DFT results

Formula & Symmetry & System & Functional & Result & measured \\
\hline
tetragonal CrPt2In & P4/mmm & (001) biaxial strain, ε = +2.4% & DFT (r2SCAN) & lattice constant a 4.223 Å; lattice constant c 3.713 Å; density 13.97 g/cm³; mean distance to the nearest neighbour 2.811 Å; shortest distance from Cr to its first shell of neighbours 2.811 Å; longest distance from Cr to its first shell of neighbours 2.986 Å & - \\
trigonal MoVS3Te & P3m1 & Fe at the Mo position (Fe_Mo) (3-fold site), sublattice concentration 1/6 & rVV10 & lattice constant a 3.299 Å; lattice constant c 25.22 Å; mean distance from the doped site to its 3 nearest neighbours 2.307 Å; change in volume per atom -1.068 % & - \\
B33 ZrNi & Cmcm & - & vdW-DF-cx & lattice constant a 3.267 Å; lattice constant b 9.887 Å; lattice constant c 4.023 Å & a = 3.262, b = 9.972, c = 4.103 Å (orthorhombic Cmcm, 300 K, powder XRD, on the paper's own axes) \\
monoclinic Ag6In & C2/m & - & DFT (r2SCAN) & lattice constant a 9.225 Å; lattice constant b 4.172 Å; lattice constant c 6.582 Å; density 10.10 g/cm³; mean distance to the nearest neighbour 2.895 Å; β of the conventional cell 98.45 ° & - \\
Ti2GaC MAX phase & - & Co at the Ga position (CoGa), sublattice concentration 1/8 & DFT-PBEsol & lattice constant a 3.032 Å; lattice constant c 13.23 Å; mean distance from the doped site to its 12 nearest neighbours 2.881 Å; change in volume per atom -1.332 % & - \\
tetragonal TiAu4 & I4/m & - & DFT (r2SCAN) & lattice constant a 6.533 Å; lattice constant c 3.972 Å; density 16.37 g/cm³; mean distance to the nearest neighbour 2.807 Å; shortest distance from Au to its first shell of neighbours 2.798 Å; longest distance from Au to its first shell of neighbours 3.034 Å & a = 6.46, c = 3.976 Å (X-ray diffraction) \\
LiCaAlF6 (LiCAF) & - & - & rev-vdW-DF2 & lattice constant a 5.031 Å; lattice constant c 9.648 Å & a = 5, c = 9.65 Å (single crystal) \\
monoclinic HfS3 & P2_1/m & Ga at the S position (GaS) (site 2 of 3), sublattice concentration 1/24 & r2SCAN+D3(BJ) & lattice constant a 5.031 Å; lattice constant b 3.585 Å; lattice constant c 9.281 Å; mean distance from the doped site to its nearest neighbour 2.536 Å; change in volume per atom 0.785 % & - \\
rhombohedral InGa4PAs4 & R3m & at a pressure of 4 GPa & hybrid DFT (HSE06) & lattice constant a 3.972 Å; lattice constant c 48.91 Å; density 5.399 g/cm³; mean distance to the nearest neighbour 2.408 Å; shortest distance from Ga to its first shell of neighbours 2.335 Å; longest distance from Ga to its first shell of neighbours 2.429 Å & - \\
trigonal Au3In4Sn2 & P3m1 & - & DFT (r2SCAN) & lattice constant a 4.722 Å; lattice constant c 11.30 Å & - \\